Simulation summary

Formula	Symmetry	System	Theory	Remark	Result	experiment
Co6TaTi	Amm2, no. 38	-	r²SCAN	-	ΔH_f -0.09 eV/atom	-
NiCo3Si8	C2/m, no. 12	-	MACE-MPA-0 (machine-learned potential)	-	volume 13.0 Å3/atom	-
InCa2SbSe4	Cmmm, no. 65	-	rev-vdW-DF2	-	mass density 4.94 g cm⁻³; energy relative to competing phases 32 meV per atom; DOS at the Fermi level 0.01 per eV per atom	-
AlTlK2Te4	I-42m, no. 121	-	PBEsol	-	mass density 5.23 g cm⁻³	-
SrCa2F6	I4/mmm	+2% biaxial strain in the (001) plane	PBEsol	-	mean high-frequency relative permittivity 2.256; zero-frequency electronic refractive index (directional average) 1.502; linear birefringence (e-ray index minus o-ray index) -0.009	-
NaInSe2	R-3m	-	r²SCAN	-	pressure dependence of the mean index of refraction d⟨n⟩/dP 1.20 10⁻³ per GPa; maximum stress-optic coefficient 13.26 per TPa; largest longitudinal-mode acousto-optic figure of merit 11.9 10⁻¹⁵ s³/kg	-
Mn3Tl2Se4	P42/mcm, no. 132	-	r²SCAN	-	ΔH_f -0.79 eV/atom	-
Al5ScMg3Si3N12	P1, no. 1	-	r²SCAN	-	calculated electronic band gap 4.31 eV	-
Al4TlK3Te8	Cc, no. 9	-	r²SCAN	-	mass density 4.21 g cm⁻³; energy relative to competing phases 4 meV per atom; cohesive energy 3.19 eV/atom	-
LaSbSiO6	P21/m, no. 11	-	r²SCAN	-	net magnetization 0.00 μB/atom	-
Pt2ThLaSi2	P-6m2, no. 187	-	PBEsol with the coupling to phonons	-	electronic specific heat coefficient γ 22.09 mJ/(mol K²)	-
Al2W2O9	I4/m	-	r²SCAN	-	mass density 3.55 g cm⁻³; energy relative to competing phases 127 meV per atom; cohesive energy 6.31 eV/atom	-
ZrCrAl	Cmcm	double counting: fixed, kelvin: 600	PBEsol+DMFT at 600 K with a fixed double counting	-	magnetic-ion character at the poorer band edge in DMFT, set to 0 if gapless or if a wide band determines the gap 0.0 %	-
SrAl2Si2	P-3m1	-	r²SCAN	-	electronic density of states near the Fermi level (within about 0.2 eV) 0.086 states/eV per atom	-
BiSbS3	P21/m, no. 11	2D sheet, 2-layer slab	SevenNet-0+D3(BJ) (machine-learned potential)	-	cleavage energy 0.38 J m-2	-
Rb2KMoO3F3	R3	wavelength: 1064	crystal optics for second-harmonic generation (r2SCAN's bands, shifted to HSE06's gap)	-	optical birefringence at 1064 nm 0.051; minimum phase-matchable second-harmonic wavelength λ_SH 277 nm	-
PbNaSeBr	P4/nmm, no. 129	-	r²SCAN	-	optical dielectric constant calculated with r2SCAN 8.29	-
ScY2B5	Cmcm, no. 63	-	PBE	-	net magnetization 0.00 μB/atom	-
ordered Sr0.5Ca0.5Br2	R-3m, no. 166	(11-20) face, 7.8 Å thick film	LDA	-	calculated electronic band gap 3.72 eV	-
SbOF3	Cmc21	-	the Bethe-Salpeter equation (on r2SCAN's bands)	-	Bethe-Salpeter binding energy E_b of the first singlet exciton 1.220 eV; energy of the first bright exciton relative to the lowest singlet exciton 243 meV; total oscillator strength of the first bright excitonic transition 0.18 per nm³; oscillator strength of the first bright exciton along its strongest polarization direction 0.5 per nm³; energy of the lowest singlet exciton relative to the lowest triplet 265.3 meV	-
PbCoF8	R-3	-	r²SCAN	-	mass density 5.95 g cm⁻³; cohesive energy 3.31 eV/atom	-
ordered MgSe0.25Te0.75	P3m1, no. 156	-0.75% (0001) biaxial strain	PBE	-	static dielectric constant κ 8.0	-
Mn2RaO4	Cmmm, no. 65	-	r²SCAN	-	ΔH_f -2.12 eV/atom	-
La2ThO4F2	P-3m1	-	r²SCAN	-	net magnetization 0.00 μB/atom	-
PtAg	P4/mmm, no. 123	-	PBEsol	-	electronic density of states near the Fermi level (within about 0.4 eV) 0.710 states/eV per atom; Voigt–Reuss–Hill shear modulus 50.05 GPa; Hill Young's modulus E_H 138.1 GPa; frequency of the highest optical mode at Γ in the computed cell 197.6 cm⁻¹; Poisson's ratio (Hill) 0.379; longitudinal wave velocity of the polycrystalline aggregate 4.011 km s⁻¹	-
ordered Sc0.75Al0.25N	I4/mmm, no. 139	-0.5% (001) biaxial strain	PBEsol	doubtful: the gap is so narrow that the bands may be inverted	harmonic mean of the directional hole effective masses 0.304 m₀	-
cubic potassium zinc fluoride	-	-	PBE	-	Poisson's ratio (Hill) 0.299; longitudinal wave velocity of the polycrystalline aggregate 5.497 km s⁻¹; polycrystalline shear wave velocity 2.945 km s⁻¹; elastic Debye temperature θ_D 406.2 K	Poisson's ratio 0.289 (cubic perovskite, 295 K, Hill average of measured single-crystal elastic constants, ultrasonic pulse), longitudinal speed of sound 5.733 km/s (cubic perovskite, 295 K, isotropic Hill average of measured single-crystal elastic constants, ultrasonic pulse), transverse speed of sound 3.121 km/s (cubic perovskite, 295 K, isotropic Hill average of measured single-crystal elastic constants, ultrasonic pulse), Debye temperature 438 K (295 K, from elastic constants, VRH average of room-temperature elastic constants of Rousseau et al.)
LiLuO2	R-3m	-	r²SCAN	-	mass density 7.65 g cm⁻³; energy relative to competing phases 76 meV per atom; cohesive energy 5.97 eV/atom	-
PbLiSb	P42/mmc, no. 131	-	r²SCAN	-	energy relative to competing phases 103 meV per atom; DOS at the Fermi level 0.04 per eV per atom	-
BeCaGe	P4/nmm, no. 129	compare: structure	BEEF-vdW	-	E_f (BEEF-vdW) -0.350 eV/atom; standard deviation σ_BEEF of the formation energy E_f 0.134 eV/atom; uncertainty in the energy above the trial's reported lower-energy polymorph 54 meV per atom; ensemble probability of being more stable than the lower-energy structure reported in its trial 19 %	-
Fe2CuS6	Pmn21, no. 31	-	PBE	-	mass density 4.62 g cm⁻³; energy relative to competing phases 49 meV per atom; cohesive energy 3.87 eV/atom; DOS at the Fermi level 0.23 per eV per atom	-
calcium metaborate (CaB2O4)	C2/c, no. 15	-	HSE06	-	calculated electronic band gap 7.18 eV	-